First-principles data

Within GGA-PBEsol, Cs2CuCl4 in Pnma is found to have a lattice constant a of 9.739 Å, a b-axis lattice constant of 7.528 Å and a c lattice constant of 12.121 Å. When it is measured, a = 9.719, b = 7.658, c = 12.358 Å (diffraction, on the paper's own axes).